| compound | space group | case | functional | remark | result | observed |
|---|---|---|---|---|---|---|
| cubic BN(110) on top of V$_2$MoO$_8$(010) | - | - | r2SCAN+rVV10 with HSE06 band edges | - | valence offset (film less substrate) 0.99 eV; conduction offset (film less substrate) 4.84 eV | - |
| wurtzite BeO | P63mc | F on O's site next to F on O's site | PBE0 | F_O–F_O(-4) may not be converged; the host may rearrange around F_O–F_O(-4); some electrons of F_O(-3) may be the host's own | binding energy (positive if they attract) (F_O(-3) + F_O(-1) → F_O–F_O(-4)) 1.23 eV | - |
| V47WN24 | Cm | - | r2SCAN | - | shear modulus 152 GPa; Young's modulus 388 GPa | - |
| SmCrO3 | Pnma | - | r2SCAN | - | longitudinal speed of sound 6.75 km/s; transverse speed of sound 3.70 km/s; Debye temperature 546 K | - |
| BaCd$_2$P$_2$ | I4/mmm | - | PBE0 | - | calculated band gap 1.3 eV | BaCd2P2 (P-3m1): band gap = 1.46 eV (powder, photoluminescence) |
| AuAsSe | Pca2$_1$ | - | r2SCAN+rVV10 | - | vibrational free energy (50 K) 26 meV/atom; vibrational free energy (100 K) 20 meV/atom; vibrational free energy (200 K) -4 meV/atom; vibrational free energy (298 K) -38 meV/atom; vibrational free energy (600 K) -189 meV/atom; vibrational free energy (1000 K) -448 meV/atom | - |
| La2Cu3GaSn4 | P-4m2 | - | r2SCAN | - | resistivity times mean free path along worst axis 84.2 ×10⁻¹⁶ Ω m² | - |
| PdMgSi (10$\bar{1}$3) | P6$_3$/mmc | - | r2SCAN | perhaps lowered by a distortion | surface energy 0.8 J/m² | - |
| CoNbGe | Pnma | - | PBEsol | - | calculated band gap 0.0 eV | - |
| CuLuO$_2$ | P6$_3$/mmc | - | r2SCAN | - | hole mass (in the ab plane) 2.5 m_e; hole mass (along c) 11 m_e | - |
| AlY$_3$Te$_6$ | R$\bar{3}$ | - | PBEsol | doubtful: the gap is so narrow that the bands may be inverted | mean electron effective mass 0.41 electron masses | - |
| BaGeN$_2$ | Cmce | - | r2SCAN | - | electron density of states mass 0.36 m_e; effective density of conduction states at 300 K 5.4e+18 per cm³; distance to the next conduction band 0.49 eV; hole mass 1.4 m_e; hole density of states mass 2.1 m_e; effective density of valence states at 300 K 7.5e+19 per cm³ | - |
| ScBiO$_4$ | P2/c | - | AFQMC on cohesion (with the RPA's size correction) | - | cohesive energy by AFQMC 5.036 eV per atom; share of the cohesive energy that comes from correlation 48 % | - |
| NbS$_2$ (niobium disulfide) | R$\bar{3}$m | - | r2SCAN+rVV10 | - | unscreened plasma energy of free electrons 4.36 eV; least unscreened plasma energy over polarisations 1.36 eV; lowest plasmon 21.32 eV; plasmonic quality −ε1/ε2 at 633 nm 0.12; sunlight absorbed by an opaque piece 57 % | - |
| ferroelectric orthorhombic zirconia | - | point defect H$_{O}$, 4a site (0.13, 0.43, 0.36), most favorable growth conditions for the defect | r2SCAN with HSE06 band edges | further charges may be stable | formation energy with Fermi level at valence band top (charge +1) -3.52 eV; formation energy with Fermi level at valence band top (charge 0) 1.22 eV; formation energy with Fermi level at valence band top (charge -1) 6.04 eV | - |
| In$_2$MnCuSe$_4$ | I$\bar{4}$2m | - | r2SCAN+rVV10 | - | formation energy -0.5 eV per atom | - |
| ScIn | P4/mmm | - | r2SCAN | - | bulk modulus 72 GPa | - |
| alpha-VO$_4$Te (010) | P2$_1$/c | outermost layer O, subsurface V, Te and O | r2SCAN+U | - | outer atoms move out from slab middle (O) 0.53 Å | - |
| Bi$_2$AuBa$_4$ | R$\bar{3}$m | - | r2SCAN+rVV10 | - | nearest neighbours (Ba–Au) 3.48 Å; nearest neighbours (Ba–Bi) 3.53 Å | - |
| InCd$_2$AgS$_4$ | I$\bar{4}$2m | point defect Sn$_{In}$, at the chemical potential limit most favorable to the defect | r2SCAN+rVV10 with HSE06 band edges | further charges may be stable | formation energy with Fermi level at valence band top (charge +1) -0.62 eV; formation energy with Fermi level at valence band top (charge -1) 3.07 eV | - |
| Fe2Co2Ni2GaAl | P-4m2 | - | r2SCAN | - | log moment slope with log volume 0.44; hydrostatic bulk modulus 181 GPa | - |
| Ba3CaRu2O9 | P63/mmc | (10-10) surface, ending in 2 Ba (out of Ba2Ru2) over 2 O, 2 O, 2 Ru (out of Ba2Ru2) and 4 O, from the bulk band edges | HSE06 | - | surface electron affinity 1.7 eV | - |
| ScGe (scandium monogermanide) | I4$_1$/amd | - | r2SCAN | - | states at the Fermi level per eV per atom of its element (Sc 3d) 1.14; states at the Fermi level per eV per atom of its element (Ge 4s) 0.011; states at the Fermi level per eV per atom of its element (Ge 4p) 0.27 | - |
| Ga$_2$Cu$_3$Ca | P6/mmm | - | r2SCAN | - | elastic constant (C11) 131 GPa; elastic constant (C12) 65.3 GPa; elastic constant (C13) 65.9 GPa; elastic constant (C33) 194 GPa; elastic constant (C44) 57.4 GPa | - |